Simulation summary

r²SCAN predicts that Cd2Mg3N (#164) has a calculated band-gap energy of 0.00 eV.
GGA-PBEsol predicts that Re2WTi (#225) has a resistivity ρ at 300 K of 9.7 μΩ·cm.
GGA-PBEsol predicts that L11 PtCu (R-3m) (+1.5% uniaxial strain along [0001]) has a lowest zone-centre optic mode frequency (negative when imaginary) of 109.4 cm-1, an e-ph resistivity at 300 K (I ∥ ab) of 2.816 μΩ·cm, a c-axis electron-phonon resistivity at 300 K of 4.735 μΩ·cm, a total EPC strength λ of 0.147 and a conduction-electron mean free path at 300 K of 27.25 nm.
Experimentally, Zr3Si (P42/n) has a formation enthalpy of -52 kcal/mol (single crystal, 298.15 K). r²SCAN gives Zr3Si (Pm-3m) an E_f of -0.38 eV/atom.
PET-OMAD-S+D3(BJ) (machine-learned potential) gives ordered Hf0.5Zr0.5Cl4 (#3) (biaxial ε_∥ = +1.5%, (001) plane) a strain energy of 1.311 meV/atom and an average in-plane stress (σ_xx + σ_yy)/2 (tensile > 0) of 0.510 GPa.
r²SCAN gives Al2IrRh (#123) a mass per unit volume of 10.89 g/cm^3, a signed distance to the hull of all other phases (positive above) of 0 meV/atom and a total density of states (TDOS) at E_F of 0.30 per eV per atom.
PBE0@PBE predicts that ordered Mg0.5Zn0.5Te (#160) has a calculated band-gap energy of 2.90 eV.
Experiment gives CsAu (Pm-3m) a volume of 38.60 Å³/atom (293 K, diffraction). GGA-PBE predicts that CsAu (Fm-3m) has an average volume per atom of 51.3 Å³/atom.
GGA-PBEsol predicts that half-Heusler LiZnAs (F-43m) has a largest normal-mode wavenumber at the simulation cell's Brillouin-zone center of 333.2 cm-1.
GGA-PBE gives CuPdLi (#65) a net spin moment of 0.00 μB/atom.
GGA-PBEsol predicts that a two-dimensional crystal of Pt2TiS2Se4 (uniaxially strained by +2% along a shortest lattice vector, transverse dimensions unchanged) has a CBM effective mass of 0.72 m₀.
an independent-particle absorption spectrum (r2SCAN, shifted to HSE06's gap) predicts that Pb2O3 (R-3c) (gap: HSE06, wavelength: 589, thickness: 500) has a calculated energy of the absorption threshold above the fundamental gap of 0.30 eV, a spread in the absorption edge across light polarizations of 0.07 eV, an α(589 nm) of 0.00 per μm, a theoretical maximum solar cell efficiency for a film 500 nm thick of 3.5 %, a real part of the complex refractive index at 589 nm of 2.43 and an optical anisotropy Δn (589 nm) of 0.074.
r²SCAN predicts that VSbO5 (C2/c) has a net spin moment of 0.00 μB/atom.
GGA-PBE gives NiPt2Ge (#140) an average volume per atom of 14.3 Å³/atom.
r²SCAN gives BaCuFeS3 (C2/m) a largest site-resolved magnetic moment of 3.27 μB, a J_s of 0.00 T and an energy of the lowest non-ferromagnetic order relative to the ferromagnetic state of -242 meV per magnetic atom.
In the lab, V2O5 (orthorhombic alpha-V2O5, Pmmn) shows an optical gap of 2.47 eV (powder, UV-Vis absorption). HSE predicts that ζ-V2O5 has a calculated band-gap energy of 2.85 eV.
GGA-PBE predicts that Ru2B (Pnnm) has a net spin moment of 0.00 μB/atom.
As measured, unstrained SnAu (P63/mmc) has a volume of 22.35 Å³/atom (diffraction). GGA-PBE predicts that δ-SnAu (biaxial ε_∥ = +2%, (11-20) plane) has an average volume per atom of 24.2 Å³/atom.
r2SCAN+rVV10 gives NaK2BP2 (#166) a mass per unit volume of 1.87 g/cm^3 and a cohesive energy of 3.18 eV/atom.
r2SCAN+rVV10 predicts that FeMn2K2S4 (#72) has a mass per unit volume of 3.12 g/cm^3 and a cohesive energy of 4.05 eV/atom.
GGA-PBEsol predicts that TaTiC (#160) has a lowest zone-centre optic mode frequency (negative when imaginary) of 204.5 cm-1.
r²SCAN predicts that Mg4SrSe5 (#44) has a mass per unit volume of 3.43 g/cm^3 and a cohesive energy of 3.67 eV/atom.
r²SCAN gives VTaHfC2 (#160) (at the lattice parameters of TiTaVC2) a calculated band-gap energy of 0.00 eV.
r2SCAN+rVV10 predicts that NbCsSe3 (#186) has a net spin moment of 0.00 μB/atom.